First-principles data

Within r²SCAN, Zn2AuInS4 [#121] is found to have a pressure derivative of the band gap of 41.7 meV/GPa, a computed hydrostatic deformation potential of the gap (dE_g/dlnV) of -3.07 eV, a computed V(∂Eg^dir/∂V) of -3.07 eV and an incompressibility K of 73.7 GPa.

Within r²SCAN+U, Cr2GeO4F2 [#62] is found to have a pressure derivative of the band gap of 21.5 meV/GPa, a computed hydrostatic deformation potential of the gap (dE_g/dlnV) of -2.62 eV, a computed V(∂Eg^dir/∂V) of -2.79 eV, a logarithmic derivative of the magnetic moment with respect to volume of 0.09 and an incompressibility K of 122 GPa.

Within r²SCAN, LiLa2VO6 [#2] is found to have a pressure derivative of the band gap of -33.6 meV/GPa, a computed hydrostatic deformation potential of the gap (dE_g/dlnV) of 3.42 eV, a computed V(∂Eg^dir/∂V) of 3.52 eV and an incompressibility K of 102 GPa.

apatite-type Ba5V3O12F was studied in r²SCAN, where its pressure derivative of the band gap equals 10.3 meV/GPa, its computed hydrostatic deformation potential of the gap (dE_g/dlnV) equals -0.67 eV, its computed V(∂Eg^dir/∂V) equals -0.91 eV and its incompressibility K equals 65.6 GPa.

Ca3BiSb [#59] was studied in r²SCAN+rVV10, where its pressure derivative of the band gap equals -54.3 meV/GPa, its computed hydrostatic deformation potential of the gap (dE_g/dlnV) equals 1.90 eV, its computed V(∂Eg^dir/∂V) equals 1.99 eV and its incompressibility K equals 34.9 GPa.

NaMg4V3O12 [#122] was studied in r²SCAN, where its pressure derivative of the band gap equals 2.0 meV/GPa, its computed hydrostatic deformation potential of the gap (dE_g/dlnV) equals -0.23 eV, its computed V(∂Eg^dir/∂V) equals -0.48 eV and its incompressibility K equals 116 GPa.

Measurements on VO2 (monoclinic M1, P21/c) find a bulk modulus of 213 GPa (300 K, high-pressure powder XRD). paramontroseite VO2 [#62] was studied in r²SCAN+U, where its pressure derivative of the band gap equals -2.2 meV/GPa, its computed hydrostatic deformation potential of the gap (dE_g/dlnV) equals 0.27 eV, its computed V(∂Eg^dir/∂V) equals 0.60 eV, its logarithmic derivative of the magnetic moment with respect to volume equals 0.33 and its incompressibility K equals 122 GPa.

Sc2Te3 [#15] was studied in r²SCAN+rVV10, where its pressure derivative of the band gap equals -90.7 meV/GPa, its computed hydrostatic deformation potential of the gap (dE_g/dlnV) equals 3.96 eV, its computed V(∂Eg^dir/∂V) equals 2.54 eV and its incompressibility K equals 43.7 GPa.

BaSrAgSb [F-43m] was studied in r²SCAN+rVV10, where its pressure derivative of the band gap equals -26.5 meV/GPa, its computed hydrostatic deformation potential of the gap (dE_g/dlnV) equals 0.94 eV, its computed V(∂Eg^dir/∂V) equals 1.17 eV and its incompressibility K equals 35.4 GPa.

Within r²SCAN+U, Mn4SiO7 [#173] is found to have a pressure derivative of the band gap of -27.5 meV/GPa, a computed hydrostatic deformation potential of the gap (dE_g/dlnV) of 3.50 eV, a computed V(∂Eg^dir/∂V) of 3.57 eV, a logarithmic derivative of the magnetic moment with respect to volume of 0.12 and an incompressibility K of 127 GPa.

Within r²SCAN, Mg7(PO4)2(OH)8 [P21/c] is found to have a pressure derivative of the band gap of 79.4 meV/GPa, a computed hydrostatic deformation potential of the gap (dE_g/dlnV) of -6.92 eV, a computed V(∂Eg^dir/∂V) of -6.93 eV and an incompressibility K of 87.2 GPa.

CrIrF6 [#148] was studied in r²SCAN+U, where its pressure derivative of the band gap equals 46.9 meV/GPa, its computed hydrostatic deformation potential of the gap (dE_g/dlnV) equals -2.49 eV, its computed V(∂Eg^dir/∂V) equals -3.10 eV, its logarithmic derivative of the magnetic moment with respect to volume equals 0.10 and its incompressibility K equals 53.2 GPa.

TmCuB5O10 [#72] was studied in r²SCAN (remark: 4f levels left out; 4f moments left out), where its pressure derivative of the band gap equals -9.1 meV/GPa, its computed hydrostatic deformation potential of the gap (dE_g/dlnV) equals 1.00 eV, its computed V(∂Eg^dir/∂V) equals 1.01 eV, its logarithmic derivative of the magnetic moment with respect to volume equals 0.06 and its incompressibility K equals 110 GPa.

MoP2O8 [#18] was studied in r²SCAN+rVV10, where its pressure derivative of the band gap equals 9.2 meV/GPa, its computed hydrostatic deformation potential of the gap (dE_g/dlnV) equals -0.43 eV, its computed V(∂Eg^dir/∂V) equals -1.00 eV and its incompressibility K equals 46.9 GPa.

CsNa3P4O12·4H2O [#44] was studied in r²SCAN, where its pressure derivative of the band gap equals 110 meV/GPa, its computed hydrostatic deformation potential of the gap (dE_g/dlnV) equals -3.24 eV and its incompressibility K equals 29.4 GPa.

PtSi3As2 [P1] was studied in r²SCAN, where its pressure derivative of the band gap equals 14.0 meV/GPa, its computed hydrostatic deformation potential of the gap (dE_g/dlnV) equals -1.64 eV, its computed V(∂Eg^dir/∂V) equals -3.47 eV and its incompressibility K equals 117 GPa.

Experiment gives CsAlSiO4 (Pna21) a bulk modulus of 42 GPa (ABW framework type zeolite, orthorhombic, 298 K, third-order Birch-Murnaghan fit, synchrotron powder X-ray diffraction). ABW-type CsAlSiO4 was studied in r²SCAN, where its pressure derivative of the band gap equals 143 meV/GPa, its computed hydrostatic deformation potential of the gap (dE_g/dlnV) equals -6.98 eV, its computed V(∂Eg^dir/∂V) equals -6.98 eV and its incompressibility K equals 48.7 GPa.

Ag3SbS4 [#121] was studied in r²SCAN, where its pressure derivative of the band gap equals 0.8 meV/GPa, its computed hydrostatic deformation potential of the gap (dE_g/dlnV) equals -0.04 eV, its computed V(∂Eg^dir/∂V) equals -0.04 eV and its incompressibility K equals 53.9 GPa.

BaMg2Bi2 [#139] was studied in r²SCAN+rVV10, where its pressure derivative of the band gap equals -66.0 meV/GPa, its computed hydrostatic deformation potential of the gap (dE_g/dlnV) equals 2.36 eV, its computed V(∂Eg^dir/∂V) equals 2.69 eV and its incompressibility K equals 35.7 GPa.

MgTi2O4 [#1] was studied in r²SCAN+U, where its pressure derivative of the band gap equals -11.4 meV/GPa, its computed hydrostatic deformation potential of the gap (dE_g/dlnV) equals 1.89 eV, its computed V(∂Eg^dir/∂V) equals 1.78 eV, its logarithmic derivative of the magnetic moment with respect to volume equals 0.15 and its incompressibility K equals 166 GPa.

Within r²SCAN, beta-CaP2O6 is found to have a pressure derivative of the band gap of 55.1 meV/GPa, a computed hydrostatic deformation potential of the gap (dE_g/dlnV) of -3.11 eV, a computed V(∂Eg^dir/∂V) of -3.06 eV and an incompressibility K of 56.6 GPa.

CsMnAs [#129] was studied in r²SCAN+rVV10, where its pressure derivative of the band gap equals -132 meV/GPa, its computed hydrostatic deformation potential of the gap (dE_g/dlnV) equals 3.12 eV, its computed V(∂Eg^dir/∂V) equals 3.18 eV, its logarithmic derivative of the magnetic moment with respect to volume equals 0.13 and its incompressibility K equals 23.5 GPa.

Within r²SCAN+rVV10, AlSe [#186] is found to have a pressure derivative of the band gap of -175 meV/GPa, a computed hydrostatic deformation potential of the gap (dE_g/dlnV) of 4.56 eV, a computed V(∂Eg^dir/∂V) of -0.08 eV and an incompressibility K of 26.0 GPa.

SrSn(AsO4)2 [P-3] was studied in r²SCAN, where its pressure derivative of the band gap equals 35.6 meV/GPa, its computed hydrostatic deformation potential of the gap (dE_g/dlnV) equals -1.77 eV, its computed V(∂Eg^dir/∂V) equals -1.59 eV and its incompressibility K equals 49.9 GPa.